First-principles data

| compound | space group | system | theory | remark | result | lab value |
|---|---|---|---|---|---|---|
| Cs2PbCl2At2 | I4/mmm | at 6 GPa | r2SCAN | - | lowest optical-branch frequency at the BZ center (negative for an imaginary mode) 19.40 cm⁻¹ | - |
| orthorhombic LaScO3 | Pnma | Sc on La's site | HSE06 | - | transition level ε(+2/0) measured from the VBM 0.63 eV; transition level ε(+2/0) measured down from the CBM 5.21 eV; transition level ε(0/−1) measured from the VBM 5.41 eV; transition level ε(0/−1) measured down from the CBM 0.43 eV | - |
| Mg6PdIn5 | Cmmm | - | r2SCAN | - | interband imaginary permittivity ε″ at 0.5 eV 111; interband imaginary permittivity ε″ at 0.75 eV 46; interband imaginary permittivity ε″ at 1 eV 30; interband imaginary permittivity ε″ at 1.25 eV 26; interband imaginary permittivity ε″ at 1.5 eV 28; interband imaginary permittivity ε″ at 2 eV 22 | - |
| pyrite-type MgTe₂ | - | electrons in the conduction band | r2SCAN with spin–orbit coupling | The undoped crystal's own electrons and holes change the coefficient by 10 μV/K or more up to 10¹⁸ per cm³ at 900 K, and the second set's often at heavier doping and lower temperature too. Those values hang on the gap, and on giving electrons and holes the same relaxation time. r2SCAN usually makes a gap too narrow. HSE06 gives these bands a gap of 1.73 eV | S (600 K, doping 1e+18 cm⁻³) -555 μV K⁻¹; S (600 K, doping 1e+19 cm⁻³) -362 μV K⁻¹; S (600 K, doping 1e+20 cm⁻³) -200 μV K⁻¹; S (600 K, doping 1e+21 cm⁻³) -116 μV K⁻¹ | - |
| Al₅P₃As₂ | Imm2, orthorhombic | under an applied pressure of 4 GPa | GW (G0W0@r2SCAN) | - | theoretical direct gap E_g,dir 2.074 eV | - |
| Ge₅Si₁₁ | P1, triclinic | Sb_{Ge} defect, 1a site at x = 0.49, y = 0.43, z = 0.69, growth conditions giving the lowest defect formation energy | r2SCAN with HSE06 band edges | further charges may be stable | formation energy with the Fermi level at midgap 0.70 eV | - |
| PrSb₅O₁₂ | R-3m, rhombohedral | antimony-121 Mössbauer spectra | r2SCAN | - | site-averaged isomer shift δ_IS (rel. to InSb) 3.42 mm/s | - |
| Sc3CoRu2Ga3 | P-62m | - | r2SCAN | - | spectral position of the reflectivity minimum 410 nm; reflectance at the local minimum of the reflection spectrum 48 % | - |
| hexagonal LaH₃O₃(0001) surface | P6₃/m, hexagonal | slab thickness = 9.5 Å | HISS | - | theoretical direct gap E_g,dir 6.231 eV | - |
| Pb5(PO4)3Cl | P63/m | - | r2SCAN | - | effective hole mass parallel to the ab plane 1.6 m_e; hole effective mass along the c axis 1.2 m_e | - |
| USm₂S₅ | Pnma, orthorhombic | 600 K | r2SCAN | - | frequency below which phonons contribute 50% of κ_L 39 cm⁻¹; frequency below which phonons contribute 90% of κ_L 102 cm⁻¹ | - |
| MgCa₅Te₆ | C2/m, monoclinic | Al_{Mg} defect | r2SCAN+rVV10 with HSE06 band edges | - | number of unpaired electrons in the +1 charge state 0.00; number of unpaired electrons in the 0 charge state 1; number of unpaired electrons in the -1 charge state 0.00 | - |
| MgO | Fm-3m, cubic | interstitial Au (Auᵢ) diffusion, rock-salt, charge state -1 | HSE06 | - | energy barrier for three-dimensional migration 0.94 eV | - |
| antiperovskite PtFe₃N | - | - | r2SCAN | - | real part ε_1 of the complex permittivity for 633 nm light 3.2; absorptive part ε_2 of the complex permittivity for 633 nm light 19 | - |
| MnNaCs₂H₆(11-20) surface | P-3m1, trigonal | slab thickness = 12.4 Å | MS0 | - | net magnetic moment μ 0.20 μ_B/atom | - |
| YP₅ | P2₁/m, monoclinic | - | r2SCAN | - | single-crystal elastic constant C46 -6.0 GPa | - |
| Ta₃Hf₂Si₄ | P2₁/c, monoclinic | neutral V_{Si} defect (next to 4 Hf, 1 Si and 4 Ta), simulation box of 36 atoms | HSE06 | - | density of states within about 0.4 eV of the Fermi energy 0.241 states/eV per atom | - |
| Ti₄ON(110) surface | Fdd2, orthorhombic | - | r2SCAN | - | work function 3.61 eV | - |
| NbCoAs | Pnma | (001) surface, ending in Co over As | r2SCAN | - | work function 4.23 eV | - |
| fergusonite TaErO₄ | C2/c, monoclinic | - | HSE06 | - | electronic dielectric constant 4.11; refractive index 2.03; birefringence δ 0.112; below-gap reflectance 0.115; electronic polarizability 8.72 Å³ per formula unit | - |
| Al₆P₃SbAs₂ | Cm, monoclinic | - | MACE-MPA-0 (machine-learned potential) | - | formation energy from the elements -0.47 eV atom⁻¹ | - |
| marcasite-type RuTe₂ | Pnnm, orthorhombic | V_{Ru} defect, growth conditions most conducive to defect formation | r2SCAN with HSE06 band edges | further charges may be stable | formation energy E_f of the defect with charge -2 for a Fermi level at the top of the valence band 1.85 eV | - |
| tetragonal Ta₂Ni(110) on a monoclinic In₂Ge₂O₇(010) substrate | - | - | r2SCAN+rVV10 | this method failed a lab check: work of separation | work of separation per unit area 3.62 J m⁻² | - |
| MoIr3 on Ge(111) | - | - | r2SCAN with HSE06 band edges | this method failed its lab check | electron Schottky barrier 0.57 eV; hole Schottky barrier 0.08 eV | - |
| SnInLiSe₄ | I-4, tetragonal | - | r2SCAN+rVV10 shifted to the HSE06 gap | - | refractive index at 589 nm (E ⊥ c) 2.75; refractive index along the c axis at 589 nm 2.74 | - |
| Cd₃Au₂Y₃ | P-62m, hexagonal | - | r2SCAN | - | theoretical electronic band gap E_g with SOC included 0.00 eV | - |
| CrSiF₆·4H₂O | P2₁/c, monoclinic | - | r2SCAN+U+rVV10 | - | B/G 1.95; longitudinal speed of sound 4.40 km/s; transverse sound velocity 2.42 km/s; average speed of sound 2.70 km/s; Debye temperature (Θ_D) 389 K; minimum lattice thermal conductivity 1.2 W/m·K | - |
| Nb-1212 (NbCu₂GdSr₂O₈) | I4/mcm, tetragonal | - | r2SCAN | - | T_MF 411 K; Curie–Weiss temperature -13 K | - |
| ScGe₂ | Cmcm, orthorhombic | (001) plane strained biaxially by +2%, remaining dimensions unchanged | HSE06 | - | theoretical energy gap 0.00 eV | unstrained ScGe2 (Cmcm): band gap 0 eV (a metal, no gap) |
| BaB₂F₈ | C2/m, monoclinic | - | r2SCAN | - | single-crystal elastic constant C44 25.5 GPa; single-crystal elastic constant C55 17.9 GPa; single-crystal elastic constant C66 4.1 GPa; single-crystal elastic constant C15 15.6 GPa; single-crystal elastic constant C25 5.2 GPa; single-crystal elastic constant C35 7.0 GPa | - |
| In₅Ba | Cmmm, orthorhombic | - | r2SCAN | - | free-carrier plasma energy without interband screening 5.14 eV; smallest principal Drude plasma energy ħω_p 4.04 eV; lowest plasmon energy 10.66 eV; quasi-static Q_LSPR (−ε_1/ε_2) at 633 nm 1.2; solar absorptance of an opaque sample 23 %; VLT (10 nm film) 20 % | - |
| B3 BeSe | - | p-type carriers | HSE06 with spin–orbit coupling | - | S (300 K, doping 1e+18 cm⁻³) 483 μV K⁻¹; S (300 K, doping 1e+19 cm⁻³) 288 μV K⁻¹; S (300 K, doping 1e+20 cm⁻³) 121 μV K⁻¹; S (300 K, doping 1e+21 cm⁻³) 40 μV K⁻¹ | - |